We ran r²SCAN on Sn₂AuCs₃Sb₂ (space group #35) and found that its net magnetic moment is 0.0 μB/atom.
When W₃TaSiP (space group #5) is calculated with r²SCAN, the formation energy is -0.2 eV/atom.
We ran GGA-PBEsol on YAu2Tl (space group Fm-3m) (at 1 GPa) and found that its density of states within about 0.2 eV of the Fermi level is 0.419 states/eV per atom and its mean Fermi velocity is 8.832 10⁵ m/s.
We ran r2SCAN+rVV10 on Pt₂La₂I (space group #194) and found that its density is 9.04 g/cm³, its energy above competing phases is 122 meV/atom, its cohesive energy is 5.67 eV/atom and its states at Fermi level is 1.19 per eV per atom.
When ReOsB4 (space group Pmma) is calculated with r²SCAN, the theoretical band gap is 0.0 eV.
When AuLaBa (space group #63) is calculated with GGA-PBE, the density is 6.61 g/cm³, the energy above competing phases is 72 meV/atom, the cohesive energy is 3.54 eV/atom and the states at Fermi level is 1.36 per eV per atom.
In the lab, KCl (Fm-3m) shows a surface electron affinity of 0.38 eV (single crystal, additively coloured crystal with K colloids, 300-450 C, assuming metal work function 2.2 eV, electronic conductivity temperature dependence). We ran GGA-PBE on CsCl-type potassium chloride(110) surface (13.6 Å thick) and found that its surface electron affinity is 1.3 eV.
Experiment gives GeO2 (phase not stated) a density of 4.25 g/cm³. When fluorite-type germanium dioxide is calculated with GGA-PBEsol, the density is 6.379 g/cm³, the mean distance to the nearest neighbour is 2.068 Å, the lattice constant a is 4.776 Å and the shortest distance from Ge to another atom is 2.068 Å.
When SnMn₃B (space group #221) is calculated with r²SCAN, the largest atomic moment is 3.22 μB, the magnetisation is 1.65 T, the size of the spin polarisation at Fermi level is 24 % and the lead of parallel spins over the best other order is 71 meV per magnetic atom.
When alpha-ThSi2-type LaSi2 (space group I41/amd) (on the lattice of SrSi2) is calculated with PET-OMAD-S (machine-learned potential), the lowest optical phonon at the zone centre (negative if imaginary) is -147.3 cm⁻¹.
We ran GGA-PBEsol on Ta₂HfC₃ (space group #139) and found that its lowest optical phonon at the zone centre (negative if imaginary) is 139.4 cm⁻¹, its resistivity from phonons at 300 K (in the basal plane) is 20.00 μΩ cm, its resistivity from phonons at 300 K (along c) is 14.78 μΩ cm, its electron-phonon coupling constant λ is 0.663 and its electrons' mean free path at 300 K is 5.351 nm.
We ran r2SCAN+rVV10 on Pb2FeWO6 (space group P21/c) and found that its volume is 13 Å³/atom.
We ran r²SCAN on ZnMoHf (space group #74) and found that its formation energy is -0.1 eV/atom.
When Be₃Tc₂B (space group #194) is calculated with r²SCAN, the density is 7.03 g/cm³, the cohesive energy is 5.35 eV/atom and the states at Fermi level is 0.35 per eV per atom.
When Sr2SnGeO6 (space group I4/m) is calculated with HSE, the theoretical band gap is 3.1 eV.
When MgPdH (space group P213) is calculated with r²SCAN, the density is 6.17 g/cm³, the energy above competing phases is 33 meV/atom, the cohesive energy is 3.16 eV/atom and the states at Fermi level is 0.11 per eV per atom.
We ran r²SCAN on BaHfN2 (space group P63/mmc) and found that its bulk modulus is 156 GPa.
When CaPt2In (space group Pmma) is calculated with r²SCAN, the density is 10.70 g/cm³, the cohesive energy is 4.76 eV/atom and the states at Fermi level is 0.44 per eV per atom.
We ran GGA-PBEsol on GaIr₂Li (space group #225) and found that its density is 15.01 g/cm³ and its states at Fermi level is 0.78 per eV per atom.
When Hf₂CaSrO₆ (space group #146) is calculated with PBE0, the theoretical band gap is 7.2 eV.
When RbAlSO₅H₂ (space group #40) is calculated with HSE, the theoretical least direct gap is 6.50 eV.
We ran r2SCAN+rVV10 on Ti₃K₅O₆F₅ (space group #11) and found that its volume is 14 Å³/atom.
We ran r²SCAN on Ga₂LiF₅ (space group #5) and found that its volume is 17 Å³/atom.
In the lab, ZnS (P63mc) shows a volume of 19.81 Å³/atom (diffraction). We ran GGA-PBE on wurtzite zinc sulfide and found that its volume is 20 Å³/atom.